Computed values

According to r2SCAN with HSE06 band edges, Mg incorporated on the La sublattice (MgLa) in tetragonal lanthanum oxide fluoride (remark: further charges may be stable) has a number of unpaired electrons per defect of charge 0 of 1 and a number of unpaired electrons per defect of charge -1 of 0.00.

According to DD-RSH-CAM, Hf on Ti's site in HfTiO4 (I41/a) has a (0/+2) defect level above the top of the valence band of 1.24 eV and a (0/+2) defect level below the bottom of the conduction band of 4.72 eV.

According to BEEF-vdW, A15 V3Pd (+2.4% shear strain between [110] and [001]) has a near-Fermi-level density of states (DOS, window half-width ≈ 0.2 eV) of 1.638 states/eV per atom.

According to r2SCAN+rVV10, monoclinic PtSnSe4 (C2/m) has an rms atomic displacement of platinum per Cartesian direction at 298 K of 0.074 Å, an rms atomic displacement of tin per Cartesian direction at 298 K of 0.095 Å and an rms atomic displacement of selenium per Cartesian direction at 298 K of 0.090 Å.

At the the RPA on formation and cohesion (on r2SCAN's orbitals) level, gamma-barium aluminum pentafluoride shows a RPA atomization energy per atom of 5.24 eV per atom and a formation energy in the random phase approximation of -4.01 eV per atom.

At the r²SCAN level, hexagonal PrCrGe3 (P6_3/mmc) shows a dω/dP of the highest-frequency phonon of 7.1 cm-1/GPa, a Grüneisen constant of the highest-frequency vibration of 2.02, a minimum mode Grüneisen parameter for frequencies at or above 50 cm-1 of 1.0 and a K of 80 GPa.

According to r²SCAN, CeCo4B4-type HoRh4B4 has a nearest-neighbour B–B distance of 1.80 Å, a shortest Rh–B bond length of 2.19 Å and a shortest Ho–Rh bond length of 2.93 Å.

According to GGA-PBEsol, tetragonal LuGa2Al2 (I4/mmm) has a softest optical mode frequency at q = 0 (negative if unstable) of 84.14 cm^-1.

According to r2SCAN+rVV10 with HSE06 band edges, Bi2Se3 on phosphorene (remark: unreliable, as it has next to no gap; this method failed a lab check: barrier for holes) has a valence band discontinuity ΔEv (positive if higher in the bottom layer) of 0.887 eV.

At the r²SCAN level, tetragonal Y3MgAg2 (P4/mmm) (remark: metallic, and in good metals electrons carry most of the heat) shows a K/G of 2.26, a longitudinal sound velocity vL of 4.02 km s⁻¹, a shear-wave speed cs of 2.12 km s⁻¹, a Debye-averaged speed of sound of 2.37 km s⁻¹, a Debye characteristic temperature of 241 K and a minimum lattice thermal conductivity κ_min of 0.54 W/m-K.

According to r²SCAN, A15 elemental tantalum has a near-Fermi-level density of states (DOS, window half-width ≈ 0.2 eV) of 0.752 states/eV per atom.

At the r²SCAN level, monoclinic Ta6Nb2Au (C2/m) shows a formation energy of -0.02 eV per atom.

In experiments on Ba2YGaTe5 (Cmc21), the volume is 34.73 Å³/atom (153 K, diffraction). At the optB86b-vdW level, Ba2YGaTe5 (Cmc21) shows a volume per atom of 35.0 Å3/atom.

According to r²SCAN, hexagonal HfBeB (P-6m2) has a reflectance dip wavelength of 420 nm and a dip reflectivity R_dip of 19 %.

According to GGA-PBEsol, beta-trigermanium tetranitride (+3% biaxial strain in the (11-20) plane) has an electron band mass of 0.23 m_e.

At the HSE level, the complex formed by S at a substitutional site and Al at a substitutional site (SGe–AlGe) in germanium-I (remark: shallow levels aren't counted) shows a maximum stable charge of 1 e and a lowest stable charge state q_min of -1 e.